Compound & Space group & Case & Functional & Remark & Result & observed \\
\hline
RbBe2BO3F2 & #155 & - & r²SCAN & - & magnetic moment 0.00 Bohr magnetons per atom & - \\
SnSrSe2 & #25 & - & a fit to the RPA's screening (on r2SCAN's bands) & - & range-separation parameter μ 1.15 Å⁻¹ & - \\
double perovskite CuSr2TeO6 & - & - & r²SCAN & - & bulk modulus B0 133 GPa & - \\
RuFeSr3O7 & #107 & - & r2SCAN+U & - & formation enthalpy -2.40 eV atom⁻¹ & - \\
VMgO3 & #12 & - & r²SCAN & - & computed minimum direct energy gap 1.60 eV & - \\
Hf2S2SeTe & #8 & - & rev-vdW-DF2 & - & V/N 24.9 Å^3/atom & - \\
HfNI & Pmmn & - & r2SCAN+rVV10 & or more & electron effective mass in the heaviest direction 50 m0 & - \\
cristobalite-type BPO4 & I-4 & +1% biaxial strain in the (110) plane & r²SCAN & - & computed direct gap Eg,dir 8.334 eV & - \\
wurtz-stannite Ag2HgGeS4 & Pmn21 & - & r²SCAN & - & energy released on O2 uptake 4.06 eV per molecule; first-step O2 uptake by mass 3.9 % & - \\
CsAuO2 & Cmcm & - & HSE06 & - & V/N 24.9 Å^3/atom & - \\
NbYSr2O6 & #14 & - & r²SCAN & - & V/N 14.1 Å^3/atom & volume 14.05 Å³/atom (293 K, diffraction) \\
fcc Au & - & - & PBEsol & - & maximum phonon frequency at Γ (simulation cell) 149.1 cm-1; νH 0.434; speed of sound (longitudinal, polycrystalline) 3.284 km s⁻¹; vt (polycrystal) 1.123 km s⁻¹; Debye temperature derived from elastic moduli 147.9 K & Poisson's ratio 0.42 (fcc, as drawn), longitudinal speed of sound 3240 m/s, or 3.24 km/s (293 K, hard drawn), transverse speed of sound 1.2 km/s (approximate), Debye temperature 170 K (fcc, 298 K) \\
ScZrN2 & R-3m & - & PBEsol & - & PBEsol orientation-averaged coefficient of linear thermal expansion α at room temperature in the full quasiharmonic approximation 6.9 ppm/K; PBEsol thermal expansion mode cancellation ratio −α_neg/α_pos at room temperature 0.0 % & - \\
RbAsTe2 & R-3m & temperature: 300 & PET-OMAD, anharmonic (SCPH) (on a structure that the potential relaxed and DFT didn't) & - & MLIP-based SCPH lowest static phonon frequency of the superlattice at room temperature 25 cm-1; static ω of the softest cell-doubling phonon (T = 300 K, SCPH, ML potential) 25 cm-1; static frequency of the lowest-lying zone-centre optic mode, provided it is polar, at room temperature by SCPH with a machine-learning interatomic potential 54 cm-1; anharmonicity metric σA (MLFF-based SCPH, T = 300 K) 0.42; vibrational free energy at room temperature from SCPH with a machine-learned potential -75.8 meV/atom; onset temperature of phonon stability (SCPH, ML potential) 0.0 K & - \\
ScMg2Al & Fm-3m & - & r²SCAN & - & formation enthalpy -0.03 eV atom⁻¹ & - \\
Zr3Te2 & #139 & - & r2SCAN+D4, for the best-conducting or the mean polarisation & - & energy of the lowest-lying plasmon mode for the most conducting or the mean polarization 17.36 eV & - \\